Simulation summary

Within DFT (PBEsol), the neutral v_Rb defect in orthorhombic Rb2KOCl [Cmcm, #63] (supercell size: 30 atoms) is found to have a net spin moment of the cell of 1 μB and a largest spin moment on one atom of 0.246 μB.
Within r²SCAN+rVV10, hexagonal Zr2InN [P63/mmc, #194] (+1.6% biaxial strain parallel to (0001), zero out-of-plane strain) is found to have a density of states within about 0.2 eV of the Fermi level of 0.419 states/eV per atom, an energy relative to the unstrained cell of 8.689 meV/atom and a mean in-plane stress, positive in tension of 4.924 GPa.
triclinic C6H12Se2 [P-1, #2] was studied in HSE06+D3, where its electron effective mass equals 2.59 electron masses.
tetragonal ScZrAl2 [P4/mmm, #123] was studied in r2SCAN meta-GGA, where its mean Bader charge (Sc) equals 1.24 e, its mean Bader charge (Zr) equals 0.78 e and its mean Bader charge (Al) equals -1.01 e.
Within r2SCAN meta-GGA, Y4Rh2CuGa [P4/mmm] is found to have a shear modulus of 33.1 GPa, a Young's modulus of 88.8 GPa, a Poisson ratio of 0.34, a density of 6.91 g/cm³, a hydrostatic bulk modulus of 92.9 GPa and a universal anisotropy index of 0.01.
Measurements on unstrained AgTaO3 (R3c) find a volume of 12.10 Å³/atom (diffraction). Within PET-OMAD-S (machine-learned potential), monoclinic AgTaO3 [C2/m, #12] ((010) plane strained biaxially by +0.8%) is found to have a volume of 14.5 Å³ per atom.
Within DFT-LDA, tetragonal Cu4MnSe4 [I-42m, #121] is found to have a density of states within about 0.2 eV of the Fermi level of 0.373 states/eV per atom, a spin polarisation near the Fermi level of 91.11 % and a largest spin moment on one atom of 3.169 μB.
Within r2SCAN meta-GGA, amorphous Si19In14As7Se60 (remark: a learned potential made the glass) is found to have a static dielectric constant of 9.893.
rhombohedral Rb3Co2Br8 [R-3m, #166] was studied in r²SCAN+U+rVV10, where its mean Bader basin volume (Rb) equals 29.3 Å³, its mean Bader basin volume (Co) equals 13.4 Å³ and its mean Bader basin volume (Br) equals 40.1 Å³.
monoclinic AgZnPdF6 [C2/c, #15] (T = 300 K) was studied in r2SCAN meta-GGA, where its lattice thermal conductivity (a) equals 1.6 W/(m K), its lattice thermal conductivity (b) equals 1.8 W/(m K) and its lattice thermal conductivity (c) equals 0.89 W/(m K).
Within r2SCAN meta-GGA, rhombohedral MnFe8 [R-3, #148] is found to have a volume of 12.1 Å³ per atom.
Within r2SCAN meta-GGA, monoclinic CuGaSeS [Cc, #9] (remark: signs depend on the cell's orientation) is found to have an ions' part of the Pockels coefficient (r51) of 0.74 pm/V, an ions' part of the Pockels coefficient (r13) of 0.59 pm/V, an ions' part of the Pockels coefficient (r42) of -0.73 pm/V, an ions' part of the Pockels coefficient (r23) of -0.64 pm/V, an ions' part of the Pockels coefficient (r53) of 0.09 pm/V and an ions' part of the Pockels coefficient (r31) of -0.22 pm/V.
orthorhombic Ti2VPt [Ama2, #40] was studied in r2SCAN meta-GGA, where its field gradient Vzz (V) equals 2.86 ×10²¹ V/m², its field gradient's asymmetry (V) equals 0.32, its quadrupole coupling size (V) equals 3.59 MHz and its highest NQR line (V) equals 0.762 MHz.
trigonal In4Ga2Se5S [P3m1, #156] (external pressure of 2 GPa) was studied in HSE06+D3, where its calculated band gap equals 1.28 eV.
monoclinic Ba2Al2Si3 [C2/m, #12] was studied in r2SCAN meta-GGA, where its permittivity at 633 nm (ε1) equals 10 and its permittivity at 633 nm (ε2) equals 15.
Within HSE06 hybrid DFT, hexagonal Ba2CuAu [P63/mmc, #194] (under uniaxial strain of +1.5% in the [1-100] direction) is found to have a density of states within about 0.2 eV of the Fermi level of 0.501 states/eV per atom, an energy relative to the unstrained cell of 0.933 meV/atom and a uniaxial stress, positive in tension of 0.522 GPa.